Computed values

## Mg2AlCr3O8 (#166)
HSE06 results
calculated band gap: 5.0 eV

## CrZnP (#62)
r2SCAN results
ΔHf: -0.1 eV atom⁻¹

## Mg2PdB2 (#187)
r2SCAN results
mean atomic volume: 12 Å3/atom

## Si2(CN2)N2 (Aea2)
r2SCAN+D4 results
electron density-of-states effective mass: 2.04 m_e
smallest vertical gap to the next band up among states near the conduction band edge: 0.24 eV
lightest principal electron mass: 0.64 m_e
largest principal value of the conduction-band effective mass tensor: 7.38 m_e
interband spacing to the next-higher band at the electron band edge: 0.65 eV
density of states effective mass of holes mdh: 6.44 m_e

## double perovskite Ba2ScTaO6 (Fm-3m), ion: O, by: vacancy, directions: 1
r2SCAN (on a learned potential's structures, which DFT didn't relax again where its forces were small, with any size correction from that potential's own relaxations) results
O vacancy migration barrier: 1.30 eV

## Y4NiCu3Si4 (#6)
r2SCAN results
ΔHf: -0.7 eV atom⁻¹

## KPt2Al (P63/mmc)
r2SCAN results
calculated band gap: 0.0 eV

## β-SiC, -2% uniaxial strain along [110]
PBEsol results
harmonic average of the effective mass of holes over crystal directions: 0.502 m_e
G_VRH: 189.4 GPa
VRH-averaged elastic modulus E: 447.5 GPa
strain energy per atom: 6.282 meV/atom
tension-positive uniaxial stress: -9.646 GPa
experiment: unstrained SiC (3C, F-43m): hole mass 0.45 m_e; unstrained SiC (zinc blende (3C, beta), F-43m): shear modulus 192 GPa (quoted earlier experiment); unstrained SiC (β, F-43m): Young's modulus 420 GPa

## TiTaGe2 (#123)
PBEsol results
elastic Debye temperature θD: 318.1 K

## HfTaN2 (P-6m2)
r2SCAN results
mean atomic volume: 11 Å3/atom

## KNi2Te3 (#166)
r2SCAN+rVV10 results
calculated band gap: 0.1 eV

## BeAl2S4 (#82)
HSE06 results
ΔHf: -1.2 eV atom⁻¹

## PdGeSe (F-43m)
r2SCAN+rVV10 results
ΔHf: -0.2 eV atom⁻¹

## diamond cubic Si (Fd-3m), at 3 GPa
PBEsol results
static relative permittivity: 13
experiment: Si (Fd-3m) at ambient pressure: static permittivity 11.9 (DC)

## NiP4 (#88)
r2SCAN results
net spin moment: 0.0 μ_B/atom

## Tb2AuGe6 (Cm)
r2SCAN results
mean atomic volume: 21 Å3/atom